Calculated properties

* LaTaO4 in C2/c: hybrid DFT (HSE06) high-frequency relative permittivity 4.07, n 2.02, n_max − n_min 0.092, normal-incidence reflectivity from ε∞ 0.114, αe 10.0 Å³ per formula unit; vs measured: LaTaO4 (monoclinic P21/c): electronic permittivity 4.63 (ceramic, 300 K, infrared reflectivity fit)
* vacancy-ordered double perovskite TiK₂Cl₆: r²SCAN+rVV10 K 3p PDOS per atom integrated over occupied states 6.0, barycentre of the filled part of the K 3p band referenced to the valence band edge Ev -11.61 eV, Ti 3d PDOS per atom integrated over occupied states 2.4, Cl 3p PDOS per atom integrated over occupied states 5.5, barycentre of the filled part of the Cl 3p band referenced to the valence band edge Ev -1.61 eV